Calculated properties

formula  symmetry  case  measured  theory  remark  result
Ni3Mn3Te2O16  Cm  -  -  r2SCAN+U  -  saturation magnetization 0.40 T
hexagonal BeO (101̄0) covered by TiSi₂ (001) [Cmcm]  -  -  -  r2SCAN+rVV10 with HSE06 band edges  this method failed a lab check: a barrier's change between two metals on one substrate  Schottky barrier to the conduction band 5.05 eV; Schottky barrier to the valence band 4.54 eV
Co4Ni2AlIn5  I4/mmm  -  -  HSE06  without LO-TO splitting  highest-frequency Γ mode without LO–TO splitting 286 cm⁻¹
O₅PTa  P4/n  -  -  r2SCAN  -  dimensionless Fröhlich coupling strength for electrons 3.56; conduction-band polaron binding energy 331 meV; electron polaron mass 5.0 m0; hole Fröhlich coupling constant 3.73; hole polaron binding energy 348 meV; average longitudinal optical (LO) phonon energy 88 meV
AgMgP  F4̄3m  -  -  r2SCAN  without LO-TO splitting  highest-frequency Γ mode without LO–TO splitting 266 cm⁻¹
M'-GdTaO₄ (001)/hexagonal AlN (112̄0) interface  -  -  -  r2SCAN+rVV10  -  ideal work of separation (W_sep) 3.14 J m⁻²; shortest interatomic distance across the interface 1.77 Å; interface dipole 0.776 eV
CoCuRuTa  Pmmm  -  -  r2SCAN  metallic, and in good metals electrons carry most of the heat  bulk/shear modulus ratio 2.20; longitudinal sound velocity 5.37 km s⁻¹; shear wave velocity 2.85 km s⁻¹; average sound velocity 3.19 km s⁻¹; Debye temp. 401 K; κ_min 1.1 W/mK
TlDyS2  R-3m  holes  -  r2SCAN with spin–orbit coupling  -  peak τ-scaled power factor σS²/τ at room temperature 2.9 ×10¹⁰ W/(m K² s); peak τ-scaled power factor σS²/τ at 600 K 7.9 ×10¹⁰ W/(m K² s); peak τ-scaled power factor σS²/τ at 900 K 15 ×10¹⁰ W/(m K² s)
Ca₂InZn₃  Fmmm  -  -  r2SCAN  -  unscreened plasma energy of the conduction electrons 4.93 eV; lowest bare plasma energy over all polarisations 4.40 eV; ħω of the lowest plasmon 11.77 eV; −ε′/ε″ (633 nm) 1.4; absorptance averaged over the solar spectrum in the opaque limit 30 %; light transmittance τ_v of a 10 nm layer 43 %
In₅NiTi  P4/mmm  -  -  HSE12  -  lowest zone-centre optic mode frequency (negative when imaginary) 74.72 cm⁻¹
monoclinic ZrO2  P21/c  C on O's site  -  r2SCAN  the host may rearrange around C_O(+4)  metastable (+4/+5) defect level above the top of the valence band 1.02 eV
C2/m GaTe(20-1) on P-4m2 AlInAs2(001) [zincblende (100)]  -  -  -  r2SCAN+rVV10 with HSE06 band edges  -  valence band offset ΔE_v (positive if lower in the substrate) -0.38 eV; conduction band offset ΔE_c (positive if lower in the substrate) -0.12 eV
CaMgTl2  Fm-3m  -  -  PBEsol  -  shear modulus (VRH average) 21.56 GPa; E_VRH 54.85 GPa; C11 71.84 GPa; C12 24.22 GPa; C44 20.18 GPa; Poisson's ratio (Hill) 0.272
(0001) N₈Th₆Y₃ surface  P3̄1m  -  -  r2SCAN  -  surface energy 1.5 J m⁻²
AuPdY₂  P4/mmm  -  -  r2SCAN  -  DOS at E_F with SOC 0.68 per eV per atom
CuNiRhS₄  Imma  -  -  r2SCAN  -  formation energy from the elements -0.5 eV atom⁻¹
HfNb₂Os₂Ta₂W₁₂  Cmmm  -  -  r2SCAN  -  formation energy from the elements -0.2 eV atom⁻¹
Be2C  Fm-3m  -  a = 4.339 Å (cubic)  MS2  -  unit-cell parameter a 4.307 Å
Ag₂AlInO₄  P3̄m1  -  -  LDA  -  computed energy band gap 0.7 eV
AlCCr₂ MAX phase  -  -  -  revPBE  -  C33 344 GPa; C44 123 GPa; C66 134 GPa
Cd₄MgSe₂Te₃  R3m  -  -  HSE06  -  lowest zone-centre optic mode frequency (negative when imaginary) 23.15 cm⁻¹
beta-GaSe  P6₃/mmc  -  volume 24.24 Å³/atom (diffraction)  r2SCAN+rVV10  -  mean atomic volume 25 Å³/atom
wurtzite AsGa  -  at 300 K  -  r2SCAN  -  phonon frequency below which 50% of the heat is carried 63 cm⁻¹; phonon frequency below which 90% of the heat is carried 130 cm⁻¹
CsPaMoO6  Imma  -  -  r2SCAN  -  conduction-band density-of-states effective mass 2.0 m0; effective density of states at the conduction band edge at room temperature 7.2e+19 cm^-3; spacing of the two lowest CBs 0.04 eV; effective mass of holes 3.1 m0; valence-band density-of-states effective mass 5.8 m0; effective density of states in the valence band at room temperature 3.5e+20 cm^-3
(100) CdDy₂Te₄ surface  Fd3̄m  -  -  r2SCAN+rVV10  may be polar  surface energy 0.6 J m⁻²
P₄PaSr₂Y  P2/m  -  -  r2SCAN+rVV10  -  m_e* 0.41 m0
Cs3RbZn2F9  P-3m1  -  -  HSE06  -  largest magnitude of the magnetisation integrated over one Zn-centred atomic sphere 0.12 Bohr magnetons; largest magnitude of the magnetisation integrated over one F-centred atomic sphere 0.10 Bohr magnetons
(001) C₂HgN₂ surface  I4̄2d  -  -  r2SCAN+rVV10  -  surface energy 0.2 J m⁻²
β-InSe  -  +1.2% shear strain between [1-100] and [11-20]  InSe (P63/mmc): band gap 1.34 eV (as the energy of the lowest free exciton, at 17 K, by optical absorption, on a single crystal)  evGW@r2SCAN  -  computed E_g (direct) 1.552 eV
FO₄Rb₃Se  P4̄3m  -  -  r2SCAN  -  conduction-band density-of-states effective mass 0.55 m0; effective density of states at the conduction band edge at room temperature 1e+19 cm^-3; spacing of the two lowest CBs 2.61 eV; effective mass of holes 8.0 m0; valence-band density-of-states effective mass 19 m0; effective density of states in the valence band at room temperature 2.1e+21 cm^-3
FH₂Na₃  I4/mmm  -  -  r2SCAN+D3(BJ)-ATM  -  mean electronic dielectric constant ε_∞ 2.456; n_∞ (orientational average) 1.567; Δn (n_e − n_o) -0.026
Br₆CrKSr  P3̄1c  -  -  r2SCAN+U+rVV10  -  net spin moment 0.3 μB per atom